Formula  Symmetry  Case  Method  Remark  Result  experiment
trigonal YNiIn  P31m  hafnium on the yttrium site (Hf_Y), 1 out of 9  mBEEF  -  density of states within about 0.4 eV of the Fermi level 0.659 states/eV per atom  -
orthorhombic Mo₁₂PtGe₃  Pmmm  -  mTASK  -  density of states within about 0.4 eV of the Fermi level 0.469 states/eV per atom  -
trigonal Sr₃ZrAl₂O₉  P3̄m1  neutral aluminum vacancy (V_Al), 45-site supercell  r2SCAN meta-GGA  -  density of states within about 0.4 eV of the Fermi level 0.700 states/eV per atom  -
TiSn2PtS8  P2/m  neutral Pt interstitial, 24-atom cell  r2SCAN+D3(BJ)-ATM+SOC  -  density of states within about 0.4 eV of the Fermi level 0.077 states/eV per atom  -
YbMnSb2  P4/nmm  spins parallel  MS-B86bl  4f moments left out  density of states within about 0.4 eV of the Fermi level 0.502 states/eV per atom; spin polarisation near the Fermi level -30.46 %; largest spin moment on one atom 3.615 μB  YbMnSb2 (orthorhombic Pnma): ordered moment = 3.17 μB (single crystal, for Mn, single-crystal neutron diffraction)
orthorhombic La₃Y₃Hg₃Mg₂Al  Imm2  -  HSEsol  -  density of states within about 0.4 eV of the Fermi level 0.690 states/eV per atom  -
tetragonal LuCu₂Si₂  I4/mmm  -  DFT (PBEsol)  -  density of states within about 0.4 eV of the Fermi level 0.216 states/eV per atom  -
Co2ZrSiGe  Cmme  2 + 2 superlattice  r2SCAN meta-GGA  -  density of states within about 0.4 eV of the Fermi level 0.564 states/eV per atom  -
monoclinic Ba₃Cu₂Si₄  C2/m  neutral silicon interstitial (Siᵢ), 27-site supercell  DFT (PBEsol)  -  density of states within about 0.4 eV of the Fermi level 0.466 states/eV per atom  -
Ag3AsO4  P-43n  Mn substituting for Ag, 1 in 12  DFT (PBEsol)  -  density of states within about 0.4 eV of the Fermi level 0.078 states/eV per atom; spin polarisation near the Fermi level 28.55 %; net spin moment of the cell 4.981 μB; largest spin moment on one atom 4.098 μB  -
trigonal Ba₂SrScTi₂O₉  P3̄m1  -  HSE06 hybrid DFT  -  density of states within about 0.4 eV of the Fermi level 0.395 states/eV per atom  -
tetragonal YNi₂GeP  I4mm  -  DFT-LDA  -  density of states within about 0.4 eV of the Fermi level 0.517 states/eV per atom  -
orthorhombic Nb₂WRh₃Al₆  Cmmm  -  DFT-LDA  -  density of states within about 0.4 eV of the Fermi level 0.462 states/eV per atom  -
monoclinic InGa₆N₄Sb₃  Cm  -  DFT (PBEsol)  -  density of states within about 0.4 eV of the Fermi level 0.242 states/eV per atom  -
MnPd  P4/mmm  -  rSCAN  -  density of states within about 0.4 eV of the Fermi level 0.361 states/eV per atom; largest spin moment on one atom 4.021 μB  MnPd (CuAuI type, P4/mmm): ordered moment = 4.4 μB (for Mn, 298 K, neutron diffraction)
Mg2HfZr3In6  I4mm  -  AM05  -  density of states within about 0.4 eV of the Fermi level 0.581 states/eV per atom  -